Benchmark for hexagonal Li2O2

Formation energy: expt.: -151.8 kcal/mol, or -1.646 eV/atom (formation enthalpy, 298 K) | calculated: optB86b-vdW -1.56 eV/atom; PBE0 -1.435 eV/atom; RPA@r2SCAN -1.604 eV/atom; HSE06 -1.425 eV/atom; LDA -1.736 eV/atom; the RPA on formation and cohesion (on r2SCAN's orbitals) -1.604 eV/atom; r2SCAN -1.528 eV/atom; PBE -1.444 eV/atom; PBEsol -1.49 eV/atom; r2SCAN+U -1.602 eV/atom; r2SCAN+U+rVV10 -1.592 eV/atom; SevenNet-l3i5 (machine-learned potential) -1.409 eV/atom; PBE+D3(BJ) -1.495 eV/atom; MACE-MPA-0 (machine-learned potential) -1.516 eV/atom
Band gap: expt.: 3.0 eV (optical gap, powder, 295 K, UV/Vis diffuse reflectance) | calculated: mBJ 4.80 eV; GLLB-SC 4.41 eV; PBE+D3(BJ) 2.19 eV; DSH 7.13 eV; rSCAN 2.58 eV; HSE06 4.44 eV; DD-RSH-CAM 7.00 eV; GW (G0W0@HSE06) 6.72 eV; GW (G0W0@r2SCAN) 5.83 eV; GW (G0W0@PBE) 5.31 eV; PBEsol 2.11 eV; PBE0 5.15 eV; LDA 2.12 eV; r2SCAN 2.83 eV
Heat capacity at 300 K: expt.: 70.6 J/(mol K) (heat capacity, 298 K); 16.88 cal/(mol K) (heat capacity, 298 K) | calculated: PBEsol 76.12 J/(K mol Li2O2); r2SCAN 76.8 J/(K mol Li2O2); PET-OMAD-S (machine-learned potential) 76.28 J/(K mol Li2O2)